{"formula": "LiCaPdH3", "sg": "P63/mmc", "xc": "r2SCAN meta-GGA", "calculated bandgap energy [eV]": 0.9}
{"formula": "MgCdHgSe3", "sg": "#156", "case": "(11-20) in-plane biaxial strain of -1.6%", "xc": "mBJ", "reciprocal of the direction-averaged inverse hole effective mass [m_0]": 0.350}
{"formula": "silver subfluoride (Ag2F)", "xc": "r2SCAN meta-GGA", "ρλ along the c-axis [10⁻¹⁶ Ω m²]": 100.7}
{"formula": "HfIr3", "sg": "#221", "case": "(001) in-plane biaxial strain of +1.2%", "xc": "DFT (PBEsol)", "resistivity ρ at 300 K [μΩ cm]": 11}
{"formula": "NbCoBe4", "sg": "#191", "xc": "r2SCAN meta-GGA", "magnetization M [μB per atom]": 0.2}
{"formula": "CaHgCd", "sg": "#187", "xc": "r2SCAN meta-GGA", "transparency bandwidth above the lowest plasmon energy [eV]": 0.00, "hyperbolic bandwidth [eV]": 0.00, "metric chroma (C*)": 3, "CIELAB L*": 83, "CIELAB a*": -1, "b* component in CIE L*a*b* color space": 2}
{"formula": "gamma-InSe", "sg": "R3m", "case": "sheet, 1 layer", "xc": "PBE+D3(BJ)", "surface IP [eV]": 6.0}
{"formula": "NaI", "sg": "Fm-3m", "measured": "volume 33.90 Å³/atom (diffraction)", "xc": "PW91", "cell volume per atom [Å^3/atom]": 34}
{"formula": "L10 NiCu", "sg": "P4/mmm", "xc": "DFT (PBEsol)", "average band velocity magnitude at EF [10⁵ m/s]": 2.920, "polarization-averaged intraband plasma energy [eV]": 5.842, "Drude ħω_p (ab-plane component) [eV]": 6.097, "unscreened plasma frequency along c [eV]": 5.296, "⟨ρλ⟩ (orientational average) [10⁻¹⁶ Ω m²]": 6.541, "ab-plane ρ × λ [10⁻¹⁶ Ω m²]": 5.825}
{"formula": "In3GaTe2S2", "sg": "#156", "xc": "rev-vdW-DF2", "cell volume per atom [Å^3/atom]": 30}
{"formula": "Ti2GeC MAX phase", "sg": "P63/mmc", "xc": "r2SCAN, from the optical spectrum", "ħω_p (Drude) [eV]": 4.68}
{"formula": "YNi4CuP3", "sg": "#63", "xc": "r2SCAN meta-GGA", "cell volume per atom [Å^3/atom]": 13}
{"formula": "Li2HfCl4F2", "sg": "#139", "xc": "r2SCAN+rVV10", "cell volume per atom [Å^3/atom]": 22}
{"formula": "CoVO4", "sg": "I4/mmm", "xc": "r2SCAN+U", "cell volume per atom [Å^3/atom]": 11}
{"formula": "TlReOCl5", "sg": "C2", "xc": "r2SCAN+rVV10", "cell volume per atom [Å^3/atom]": 24}
{"formula": "VFe3", "sg": "#136", "xc": "r2SCAN meta-GGA", "volumetric mass density [g/cm³]": 7.50, "energy above the lowest-energy combination of other phases [meV/atom]": 7, "cohesive energy per atom [eV/atom]": 4.77, "electronic DOS g(EF) [per eV per atom]": 0.36}
{"formula": "MgCdCu2O4", "sg": "Pm", "xc": "PET-OMat-S (machine-learned potential)", "wavenumber of the lowest-lying optical phonon at the Brillouin zone centre (negative if imaginary) [cm⁻¹]": 55.41}
{"formula": "zircon-type YAsO4", "xc": "HSE06 hybrid DFT", "calculated bandgap energy [eV]": 6.1}
{"formula": "K", "sg": "#229", "case": "+2% uniaxial strain parallel to [110]", "measured": "unstrained K (bcc, Im-3m): band gap 0 eV (a metal, no gap)", "xc": "PBE+D4", "calculated bandgap energy [eV]": 0.0}
{"formula": "SnClF", "sg": "#62", "xc": "r2SCAN+rVV10", "frequency of the lowest-lying optic mode at the zone centre [cm⁻¹]": 10, "highest Γ-point phonon frequency including LO–TO splitting [cm⁻¹]": 394}
{"formula": "KRuO3", "sg": "Pm-3m", "case": "double counting: following, kelvin: 600", "xc": "PBEsol+DMFT at 600 K, paramagnetic", "PM-state E_gap (DMFT) [eV]": 0.0, "DMFT mass enhancement": 1.6, "Sommerfeld coefficient γ per formula unit from DMFT [mJ/(mol K²)]": 14.8, "maximum persistent local magnetic moment along one axis in the paramagnetic state (DMFT) [μB]": 0.8, "largest equal-time local moment ⟨m_z²⟩^(1/2) from dynamical mean-field theory (DMFT) [μB]": 1.81}
{"formula": "CaLa", "sg": "P4/mmm", "xc": "DFT-LDA", "S-wave velocity of the polycrystalline material [km/s]": 1.691, "Debye temperature (elastic) [K]": 171.9}
{"formula": "Pt2Al3", "sg": "P-3m1", "case": "+1.5% biaxial strain in the (0001) plane", "xc": "DFT (PBEsol)", "cell volume per atom [Å^3/atom]": 16}
{"formula": "TaTiMo", "sg": "#156", "xc": "DFT (PBEsol)", "wavenumber of the lowest-lying optical phonon at the Brillouin zone centre (negative if imaginary) [cm⁻¹]": 164.5, "ab-plane electron-phonon resistivity at 300 K [μΩ cm]": 31.61, "ρc (phonon-limited, 300 K) [μΩ cm]": 19.79, "total EPC strength λ": 0.660, "electron MFP at 300 K [nm]": 3.718}